{"compound": "AgCl₂Cs", "space_group": "P4/nmm, tetragonal", "method": "r2SCAN", "volume [Å³/atom]": 32, "experiment": "AgCl2Cs (Cmcm): volume 29.84 Å³/atom (diffraction)"}